Calculated properties

Within vdW-DF-cx, cubic SrF2 (Fm-3m) (-0.75% biaxial strain in the (110) plane) is found to have an effective mass of electrons of 0.50 m_e.
Within r2SCAN meta-GGA, In2HgS4 (Fd-3m) is found to have an effective mass of electrons of 0.10 m_e.
Within HSE06 hybrid DFT, Ga3AsS3 (Amm2) is found to have a calculated bandgap of 2.22 eV.
Na2CoO3 (Cmcm) was studied in HSE06 hybrid DFT, where its calculated bandgap equals 3.06 eV.
Within r²SCAN+rVV10, Li2SiO3 (Cmc2_1) is found to have a calculated bandgap of 6.05 eV.
WBeN2 (P-6m2) was studied in r2SCAN meta-GGA, where its mean atomic volume equals 10.3 A^3/atom.
Ge3As4 (I-42m) was studied in optB86b-vdW, where its formation enthalpy equals 0.01 eV atom⁻¹.
Within HSE06 hybrid DFT, YSeF (P6_3/mmc) is found to have a calculated lowest direct bandgap of 3.59 eV.
Within DFT (PBEsol), CuAu-ordered Al0.5Ga0.5As (P-4m2) is found to have a harmonic mean of the directional hole effective masses of 0.129 m_e.
Within DFT (PBEsol), IrSe2 (P4_2/mnm) is found to have a softest optical mode frequency at q = 0 (negative if unstable) of -98.38 cm⁻¹.
Ba2HfSiO6 (Fm-3m) was studied in PBE0, where its calculated lowest direct bandgap equals 6.51 eV, its theoretical density equals 7.76 g cm⁻³ and its energy relative to competing phases equals 185 meV per atom.
Within WC, CdF2 (P4_2/mnm) is found to have a mean atomic volume of 14.9 A^3/atom. Experiment gives CdF2 (Fm-3m) a volume of 13.03 Å³/atom (diffraction).
GaMnNi2 (Fm-3m) was studied in r2SCAN meta-GGA, where its theoretical density equals 8.37 g cm⁻³, its energy relative to competing phases equals 11 meV per atom, its cohesive energy Ec equals 4.22 eV atom⁻¹ and its total density of states (TDOS) at EF equals 0.81 per eV per atom. When it is measured, the density is 8.09 g/cm³ (L21, powder, X-ray density from cell 5.835 A, X-ray diffraction).
Within r²SCAN+rVV10, Sr2ZnO2I2 (I4/mmm) is found to have a calculated bandgap of 2.03 eV.
PtLi (P-6m2) was studied in PET-OMat-S (machine-learned potential), where its softest optical mode frequency at q = 0 (negative if unstable) equals 191.3 cm⁻¹.
Ni2CoV (I4/mmm) (no spin) was studied in r2SCAN meta-GGA, where its formation enthalpy equals -0.09 eV atom⁻¹.
Within DFT (PBEsol), CdAs2O6 (P-31m) (remark: without LO-TO splitting) is found to have a highest phonon wavenumber at q = 0 (without LO–TO splitting) of 723 cm⁻¹.
CsAlAs2 (P42/mnm) was studied in r²SCAN+rVV10, where its theoretical density equals 4.37 g cm⁻³, its energy relative to competing phases equals 14 meV per atom and its cohesive energy Ec equals 3.29 eV atom⁻¹.
Within r²SCAN+D3(BJ)-ATM, ZrS3 (P21/m) (under +2% of biaxial strain in the (001) plane) is found to have a calculated largest energy gap near the Fermi level of 1.588 eV and a calculated energy gap between occupied and unoccupied states of 1.588 eV. When unstrained ZrS3 (ZrSe3 type, P21/m) is measured, the optical gap is 2.08 eV (single crystal, indirect exciton gap, E perpendicular to b, optical absorption).
LiRhF4 (Cmmm) was studied in HSE06 hybrid DFT, where its calculated bandgap equals 3.57 eV.
YLiSe2 (P3m1) was studied in r²SCAN+rVV10, where its net magnetic moment μ equals 0.00 μB per atom.
BeBa3O3Te (P6_3/mmc) was studied in r²SCAN with independent particles and HSE06's gap, where its independent-particle electronic dielectric constant equals 3.92, its Abbe no. equals 17.8, its spread in the absorption edge across light polarizations equals 0.02 eV and its linear absorption coefficient at a wavelength of 589 nm equals 0.00 per μm.
Within DFT (PBE), BaCO3 (R3m) (+4.5% uniaxial strain along [0001]) is found to have an effective mass of electrons of 0.79 m_e.
CNCl (Pmmn) was studied in HSE06+D3, where its mean atomic volume equals 20.5 A^3/atom. In experiments on CNCl (Pmmn), the volume is 21.63 Å³/atom (diffraction).
Re3B4C (P-6m2) was studied in r2SCAN meta-GGA, where its formation enthalpy equals -0.33 eV atom⁻¹.
Within r²SCAN+rVV10, SnHg2Br6 (P-1) is found to have a calculated bandgap of 1.71 eV.
HfTiCN (P4/mmm) was studied in DFT (PBEsol), where its elastic modulus C13 equals 105.8 GPa, its elastic modulus C33 equals 559.9 GPa, its elastic modulus C44 equals 173.3 GPa, its direction-averaged ωp equals 5.951 eV, its Drude plasma frequency for light polarized in the basal plane equals 5.872 eV and its intraband plasma frequency ωp (E ∥ c) equals 6.105 eV.
GaPtNi4As (P4/mmm) was studied in DFT (PBEsol), where its mean atomic volume equals 12.6 A^3/atom.
A V_Si^{×} center (next to 2 Ge and 2 Si) in ordered Ge0.25Si0.75 (P2/m) (32-atom cell) was studied in DFT-LDA (remark: doubtful: the moment doesn't fit the electron count, so bands are partly filled on this k-mesh), where its net μ_spin per cell equals 0.503 μ_B and its max. atomic spin moment ms equals 0.229 μ_B.
Al3Cu2Co4Hf3 (P3m1) was studied in r2SCAN meta-GGA, where its theoretical density equals 9.60 g cm⁻³, its energy relative to competing phases equals 37 meV per atom, its cohesive energy Ec equals 5.17 eV atom⁻¹ and its total density of states (TDOS) at EF equals 0.36 per eV per atom.
Within DFT (PBE), RuCaN2 (R3m) is found to have a calculated bandgap of 0.00 eV.
ordered Cs0.25Na0.75I (Pm-3m) was studied in DFT-LDA, where its effective mass of electrons equals 0.29 m_e.